Simulation summary

Y3CS2 (space group Immm) by r2SCAN -> volume-specific absorption cross-section σ_abs/V of a small sphere in H₂O (400–700 nm) 13 μm²/μm³, volume-specific absorption cross-section σ_abs/V of a small sphere in H₂O (700–1350 nm) 21 μm²/μm³
In2Sb2S3Se3 (space group R3m), under biaxial strain of +1% in the (0001) plane by PET-OMat-S+D3(BJ) (machine-learned potential) (remark: without LO-TO splitting) -> highest-frequency Γ mode without LO–TO splitting 260 cm^-1
Fd-3m Ge(110) on F-43m GaP(110) by r²SCAN+rVV10 -> ideal work of adhesion 2.29 J/m2, shortest interfacial contact distance 2.35 angstrom
AlTa3S6 (space group P63/mcm) by r2SCAN -> nearest-neighbour Al–S distance 2.41 angstrom, nearest-neighbour Ta–S distance 2.48 angstrom
Ba3Rh7P2 (barium rhodium phosphide) (space group R-3m) by r2SCAN (remark: metallic, and in good metals electrons carry most of the heat) -> B/G ratio 2.37, longitudinal sound velocity 4.18 km/s, shear sound velocity 2.17 km/s, vm 2.43 km/s, θD 270 K, theoretical minimum κL 0.66 W/(m K)
Ti8CN3 (space group C2/m) by r2SCAN -> D(EF) 0.61 per eV per atom
Sr2Pt4GeSb3 (space group P-4m2) by r2SCAN -> D(EF) 0.47 per eV per atom
In2Se3-oct/SiH bilayer by r²SCAN+rVV10 with HSE06 band edges (remark: unreliable, as it has next to no gap; this method failed a lab check: barrier for holes) -> band offset VBM(bottom layer) − VBM(top layer) 1.18 eV
wurtzite AlN (space group P63mc), Ge on Al's site next to Ge on Al's site by HSE06 -> transition level ε(2+/0) measured from the VBM 4.13 eV, transition level ε(2+/0) measured down from the CBM 1.47 eV
Fd-3m YRh2(111) on P63/mmc Zn(0001) by r²SCAN+rVV10 -> ideal work of separation (W_sep) 3.15 J/m2, shortest interfacial contact distance 2.50 angstrom, Φ(film) − Φ(substrate) -0.83 eV
intermetallic MnAu3 (space group I4/mmm) by PBEsol (remark: not the ground state) -> K0 158 GPa
intermetallic Ir3CuGa4 (space group I4/mmm) by r2SCAN -> modulus of the gallium nuclear quadrupole coupling e²Qq/h 27.2 MHz, highest nuclear quadrupole resonance frequency of gallium 13.7 MHz
intermetallic TiRhCu4 (space group F-43m) by HSE06 (remark: doubtful: it includes the strain energy of another functional's geometry) -> ΔHf -0.15 eV atom⁻¹
intermetallic ZrPt2In (space group P4_2/mmc) by HSE06 (remark: doubtful: it includes the strain energy of another functional's geometry) -> ΔHf -0.87 eV atom⁻¹
Mn5TeCl9 (space group P2_12_12) by a study of an altermagnet's splitting in HSE06 (with r²SCAN+rVV10's k-mesh correction) (remark: from a coarse k-mesh) -> HSE06 mean altermagnetic band splitting 0.108 eV
Ti4Ge3O (space group Cmmm) by HSE12s -> theoretical band gap Eg 0.00 eV
ordered Ta1.5Nb1.5Ir11 (space group R3) by r2SCAN -> ΔHf -0.57 eV atom⁻¹
Zr6IrSb2 (space group P-62m) by r2SCAN -> ΔHf -0.79 eV atom⁻¹
NbBSe (space group R-3m) by r²SCAN+rVV10 (remark: metallic, and in good metals electrons carry most of the heat) -> B/G ratio 1.50, longitudinal sound velocity 4.67 km/s, shear sound velocity 2.77 km/s, vm 3.07 km/s, θD 369 K, theoretical minimum κL 0.93 W/(m K)
Sc2Zn3Sn (space group Fmmm) by r2SCAN -> Bader volume averaged over Sc sites 12.4 Å3, Bader volume averaged over Zn sites 19.2 Å3, Bader volume averaged over Sn sites 28.5 Å3
Rb2SrCeO4 (rubidium strontium cerium oxide) (space group P2/m) by r²SCAN shifted to the HSE06 gap -> refractive index (589 nm, 40° from c) 1.80, refractive index nb at 589 nm 1.88, refractive index at 589 nm for light polarized at 22° to a 1.94
IrGe (space group P63/mmc) by r2SCAN -> atomic volume 16.2 Å³ per atom; vs experimental value: IrGe (Pnma): volume = 15.37 Å³/atom (diffraction)
CaCo(SeO4)2 (space group R-3) by HSE06 -> theoretical band gap Eg 4.19 eV
YAl3N4 (yttrium aluminum nitride) (space group Cm), O atom occupying a N lattice site (O_{N}), Wyck. 2a, frac. coords. 0.57 0 0.27 by r²SCAN with HSE06 band edges (remark: further charges may be stable) -> unpaired electron number in the q = +1 state 0.00, unpaired electron number in the q = 0 state 1
intermetallic PaTcIn (space group C2/m) by r2SCAN -> unscreened Drude plasma frequency ħω_p 2.50 eV, minimum Drude plasma frequency over polarization directions 2.19 eV, first (lowest) plasmon energy 16.58 eV, opaque-surface solar absorptance α_sol 46 %, luminous transmittance T_lum for a 10 nm thin film 20 %, width of the photon-energy range with hyperbolic dispersion 0.00 eV
chromium niobate (space group I4_1md) by r2SCAN -> magnetic moment per atom 0.00 Bohr magnetons per atom
Mg4ThS6 (magnesium thorium sulfide) (space group Cmcm) by r2SCAN -> ΔHf -1.82 eV atom⁻¹
hafnium tetrafluoride (space group P4_2/m) by r2SCAN (remark: without LO-TO splitting) -> highest-frequency Γ mode without LO–TO splitting 643 cm^-1
CsMgMnCl6 (cesium magnesium manganese chloride) (space group C2) by r²SCAN+U+rVV10 -> local magnetic moment on Mn 3.78 Bohr magnetons
Cu2GeSeS2 (space group Imm2), (011) facet by r2SCAN -> E_surf 0.41 J/m2
SrS2 (space group I4/mcm), electrons by HSE06 + SOC -> thermopower S with 1e+18 carriers/cm³ at 300 K -577 μV/K, thermopower S with 1e+19 carriers/cm³ at 300 K -380 μV/K, thermopower S with 1e+20 carriers/cm³ at 300 K -194 μV/K, thermopower S with 1e+21 carriers/cm³ at 300 K -69 μV/K
cadmium oxide (space group Fm-3m), (001) facet, 7.1 Å thick layer by SevenNet-0 (machine-learned potential) -> E_surf 0.53 J/m2; vs experimental value: CdO (Fm-3m): mean surface energy = 0.5 J/m² (rough surface enthalpy from heat of dissolution of powder, heat of solution calorimetry)